Xenon
Electron affinity: no stable anion

Cesium
Electron affinity: 46 kJ/mol

Barium
Electron affinity: 14 kJ/mol

Lanthanum
Electron affinity: 54 kJ/mol

Cerium
Electron affinity: 58 kJ/mol

Praseodymium
Electron affinity: 11 kJ/mol

Neodymium
Electron affinity: 9.4 kJ/mol

Europium
Electron affinity: 11 kJ/mol

Gadolinium
Electron affinity: 20 kJ/mol

Terbium
Electron affinity: 13 kJ/mol